Computed values

Formula & Space group & System & Method & Remark & Theoretical energy band gap [eV] & experiment \\
\hline
HfSnW2O10 & #8 & keeping the HfVW2O10 lattice & PBEsol & - & 0.4 & - \\
LaNbO4 (lanthanum niobate) & #13 & keeping the LuNbO4 lattice & DD-r²SCANH & - & 5.8 & unstrained LaNbO4 (monoclinic fergusonite, C2/c): band gap 4.35 eV (powder, UV-vis diffuse reflectance) \\
AgCu2O4 & #74 & ε_biax = -1% in the (010) plane & PBEsol+DMFT & - & 0.0 & - \\
SiTe2 & I-42d & - & HSE06 & - & 1.8 & - \\
FeCo15Ni4 & #123 & - & r2SCAN & - & 0.0 & - \\
CdSiN2 & #122 & - & GW (G0W0 from r²SCAN) & - & 3.3 & - \\
RaSeF6 & R-3m & - & r2SCAN & - & 4.6 & - \\
Cu2ZnZrSe4 & #121 & sheared by +4.5% between the [001] and [100] axes & v2-sregTM & - & 0.9 & - \\
NaCaPt6Ag2B2 & #191 & - & r2SCAN & - & 0.0 & - \\
Ca2Mg3Ag & #194 & (10-10) surface plane, film thickness 10.5 Å & HSE06 & - & 0.0 & - \\
Li2Mn3AlO8 & #12 & - & HSE06 & - & 2.3 & - \\
Sr4CoMn2O9 & P1 & - & HSE06 & - & 3.5 & - \\
Y2MgO4 & #164 & - & r2SCAN & - & 4.0 & - \\
TiCuAuGa & F-43m & - & r2SCAN & - & 0.0 & - \\
Ca2ZnAl7 & #115 & - & r2SCAN & - & 0.0 & - \\
La2IrAgAu & P4/nmm & - & r2SCAN & - & 0.0 & - \\
NaCl-type cesium bromide & - & - & HSE06@PBE & - & 5.6 & CsBr (Pm-3m): band gap 7.3 eV \\
Zr4InO2S & #187 & - & HSE06 & - & 0.0 & - \\
ScTi4Ir5 & #123 & (110) surface plane, film thickness 4.2 Å & PBEsol & - & 0.0 & - \\
Sc5CuSe6S2 & R3m & -1% biaxial strain in the (0001) plane & N12-SX & - & 1.8 & - \\
VO & Pmmn & - & r²SCAN+U & - & 2.3 & - \\
MgCdGe2P4 & #82 & - & r²SCANh & - & 2.2 & - \\
C14H4S12 & #2 & - & HSE06+D3(BJ) & - & 2.0 & - \\
GaAl2N3 & #44 & - & LDA & - & 3.3 & GaAl2N3 (alloy, P63mc): band gap 4.87 eV (film, optical transmittance and reflectance) \\
melilite-type Sr2CdGe2OS6 & - & - & HSE06+D3 & - & 3.7 & band gap 3.62 eV (tetragonal) \\
Ba2TbNbO6 & #87 & - & r²SCANh & 4f levels left out & 4.5 & - \\
Sc2TaFe2 & #65 & - & r2SCAN & - & 0.0 & - \\
MnSc2CrO6 & P21/c & - & HSE06 & - & 3.1 & - \\
SrLa2Se2F4 & I4/mmm & on the lattice of SrLa2S2F4 & HSEsol & - & 2.0 & - \\
Mg3Zn12SnS16 & #217 & - & DD-r²SCANH with spin-orbit coupling & - & 2.3 & - \\
fangite (Tl3AsS4) & - & - & SCAN & - & 1.9 & band gap 1.8 eV \\
PrZn3P3 & #194 & - & r2SCAN & 4f levels left out & 0.1 & - \\